[r2SCAN+rVV10] rhombohedral Sb4Te3 (R-3m, rhombohedral): specific heat at 300 K = 0.200 J/(g K), electrons part of heat capacity = 0.7 J/(mol K)
[PBEsol+DMFT] orthorhombic NiMg2S4 (Imma, orthorhombic): electronic heat capacity coefficient γ = 8.036 mJ/(mol K²)
[r2SCAN meta-GGA] tetragonal Sc6C2Bi3 (I4/mmm, tetragonal): energy above hull = 45 meV/atom, cohesive energy = 4.97 eV/atom, states at Fermi level = 0.37 per eV per atom, unenhanced Sommerfeld coefficient = 9.5 mJ/(mol K²), density = 6.37 g/cm³, formation energy with spin-orbit coupling = -0.747 eV/atom
[PET-MAD, harmonic, on a structure that the potential relaxed and DFT didn't] orthorhombic RhLaB (Cmmm, orthorhombic): ratio of the lowest phonon gap's upper edge to its lower (1 if there is no gap) by a learned potential = 1.02, zero-point energy by a learned potential = 47.3 meV per atom, vibrational entropy at 298 K by a learned potential = 104.1 J/(mol K)
[r2SCAN meta-GGA] monoclinic Ag2Sr4Ba3 (C2/m, monoclinic): energy above hull = 29 meV/atom, cohesive energy = 2.23 eV/atom, states at Fermi level = 0.69 per eV per atom, unenhanced Sommerfeld coefficient = 14.76 mJ/(mol K²), density = 3.58 g/cm³
[r2SCAN meta-GGA] Ni8Ge (I4/mmm): isochoric heat capacity (50 K) = 34.2 J/(mol K), isochoric heat capacity (100 K) = 117.9 J/(mol K), isochoric heat capacity (200 K) = 187.2 J/(mol K), isochoric heat capacity (298 K) = 206.1 J/(mol K), isochoric heat capacity (600 K) = 219.6 J/(mol K), isochoric heat capacity (1000 K) = 223.2 J/(mol K)
[r2SCAN meta-GGA] orthorhombic ordered TiGe0.5Si1.5 (C2221, orthorhombic): energy above hull = 65 meV/atom, cohesive energy = 5.02 eV/atom, states at Fermi level = 0.36 per eV per atom, unenhanced Sommerfeld coefficient = 2.52 mJ/(mol K²), density = 4.84 g/cm³
[r2SCAN meta-GGA] hexagonal OsB2 (P63/mmc, hexagonal): energy above hull = 13 meV/atom, cohesive energy = 7.05 eV/atom, states at Fermi level = 0.31 per eV per atom, unenhanced Sommerfeld coefficient = 2.22 mJ/(mol K²), density = 12.98 g/cm³, formation energy with spin-orbit coupling = -0.205 eV/atom [measured: OsB2 (Pmmn): Sommerfeld coefficient = 1.95 mJ/(mol K²) (below 10 K, by heat capacity, on a single crystal), density = 12.828 g/cm³ (X-ray)]